DFT results

Compound, Space group, Case, Functional, Remark, Result, experimental value
hexagonal Sn₃Pd₂, P6₃/mmc, -, r²SCAN, -, modulus of rigidity 32 GPa; Young's modulus E 87.5 GPa, -
monoclinic AlGa₃N₄, Cm, -, r²SCAN, -, electric field gradient (EFG) Vzz at aluminum nuclei 0.33 ×10²¹ V/m²; electric field gradient asymmetry η at the aluminum nucleus 0.35; magnitude of CQ(Al) 1.16 MHz; highest nuclear quadrupole resonance frequency of aluminum 0.339 MHz, -
V4SiTe8, F-43m, -, PBEsol+SOC, -, DOS near EF (about ±0.4 eV) 0.550 states/eV per atom; maximum local spin moment 1.019 μB; largest absolute orbital contribution to an atom's magnetic moment 0.002 μB, -
La3SiCl3, I4132, -, r2SCAN+rVV10, -, crystal density 4.36 g cm⁻³; energy relative to the most stable decomposition products -33 meV per atom; cohesive energy (E_coh) 5.05 eV atom⁻¹; DOS(EF) 0.37 per eV per atom, -
C10H8AgN3O2, P2/c, -, r2SCAN+SOC, "The undoped crystal's own electrons and holes change the coefficient by 10 μV/K or more up to 10¹⁹ per cm³ at 900 K, and the second set's often at heavier doping and lower temperature too. Those values hang on the gap, and on giving electrons and holes the same relaxation time. r2SCAN usually makes a gap too narrow. HSE06 gives these bands a gap of 2.16 eV", "S (undoped, highest-σ direction, 600 K) 750 μV K⁻¹; S (undoped, highest-σ direction, 900 K) 570 μV K⁻¹; Seebeck coefficient S of the undoped material at 600 K along the axis of second-highest conductivity -823 μV K⁻¹; S (undoped, third-best conducting axis, 600 K) -943 μV K⁻¹; S (undoped, third-best conducting axis, 900 K) -710 μV K⁻¹", -
Sr4TeSe3, R-3m, -, PET-OMat-S+D3(BJ) (machine-learned potential), without LO-TO splitting, ω_max(Γ) 186 1/cm, -
amorphous Ga₀.₇₄Al₀.₂₆O₁.₅, -, -, r2SCAN+rVV10, a learned potential made the glass, electronic dielectric constant 3.40; relative permittivity εr (static) 10.5, -
monoclinic Co₂SeS, P2, -, r2SCAN+rVV10, -, shortest interlayer contact 3.59 Å, -
Cu2In3, P-3m1, -, DFT-LDA, -, min. optical phonon freq. at Γ (imag. as negative) 78.62 1/cm, -
triclinic Fe₂YB₂, P1̄, -, r²SCAN, -, largest spin magnetic moment in an atom-centered sphere 2.22 μB; energy difference E_non-AM − EAM between the most stable non-altermagnetic and altermagnetic orders -241 meV per magnetic atom, -
orthorhombic MgGeZn₂O₄, Pmm2, -, DFT-LDA, -, atomic volume 12.9 Å³/atom, -
orthorhombic GaInSr₂S₅, Cmc2₁, -, r²SCAN, -, elastic stiffness C44 25.3 GPa; elastic stiffness C55 36.0 GPa; elastic stiffness C66 31.5 GPa, -
tetragonal Al₂Zn₂Y, I4/mmm, "neutral yttrium antisite on the aluminum site, relative to the pure elements, supercell of 25 atoms", HSE, doubtful: it includes the strain energy of another functional's geometry, defect formation energy 2.37 eV, -
orthorhombic Sc₂GeAs, Cmcm, -, r²SCAN, -, energy below which phonons contribute half of the electrical resistivity at 77 K 16 meV, -
L10 PdMn, -, -, r²SCAN, -, lattice parameter a 2.891 Å; c 3.565 Å; crystal density 8.990 g cm⁻³; average distance from each atom to its closest neighbor 2.713 Å, "a = 2.877, c = 3.585 Å (diffraction)"
rhombohedral Sb₂SeS₂, R3̄m, holes, r2SCAN+SOC, "The undoped crystal's own electrons and holes change the coefficient by 10 μV/K or more up to 10¹⁸ per cm³ at 600 K and up to 10¹⁹ at 900 K, and the second set's often at heavier doping and lower temperature too. Those values, of which some even have their sign reversed, hang on the gap, and on giving electrons and holes the same relaxation time. r2SCAN usually makes a gap too narrow. HSE06 gives these bands a gap of 0.76 eV", Seebeck coefficient at 300 K and a carrier concentration of 1e+18 cm⁻³ 599 μV K⁻¹; Seebeck coefficient at 300 K and a carrier concentration of 1e+19 cm⁻³ 402 μV K⁻¹; Seebeck coefficient at 300 K and a carrier concentration of 1e+20 cm⁻³ 215 μV K⁻¹; Seebeck coefficient at 300 K and a carrier concentration of 1e+21 cm⁻³ 75 μV K⁻¹, -
trigonal TiZr₃C₂Ge₂, P3m1, -, GGA-PBEsol, -, K0 156 GPa, -
rhombohedral CaGa₂O₇B₂, R32, -, r²SCAN, -, powder d_eff 1.27 pm/V; d_max for E(2ω) ∥ E(ω) 1.85 pm/V; Miller coefficient 0.322 pm/V, -
4H-SiC, -, "carbon-site molybdenum, 2b site (1/3, 2/3, 0.44)", r2SCAN with HSE06 band edges, further charges may be stable, (0/1-) CTL above the VBM 3.02 eV; (0/1-) CTL below the CBM 0.12 eV, -
monoclinic InSc₆S₄, P2₁/m, "neutral scandium self-interstitial, relative to the pure elements, supercell of 44 atoms", HSE, doubtful: it includes the strain energy of another functional's geometry, defect formation energy 3.93 eV, -
rhombohedral TaSc₆O₁₂, R3̄, -, r²SCAN, -, one-dimensional r.m.s. amplitude of vibration of scandium atoms at 298 K 0.079 Å; one-dimensional r.m.s. amplitude of vibration of tantalum atoms at 298 K 0.069 Å; one-dimensional r.m.s. amplitude of vibration of oxygen atoms at 298 K 0.087 Å, -
orthorhombic V₂TiHfN₄, Pmm2, uniaxially strained by +0.8% along [001], PET-OMat-S (machine-learned potential), -, ΔE vs. the undeformed cell 0.779 meV per atom; uniaxial stress (tension positive) 2.994 GPa, -
tetragonal Ga₄Ir₃RhLa₂, P4̄m2, -, r²SCAN, -, "ε″ (interband, 3 eV) 15; ε″ (interband, 5 eV) 7.3", -
orthorhombic TiSc₂N₃, Immm, -, r²SCAN, -, ρ(300 K) 17.4 μΩ·cm, -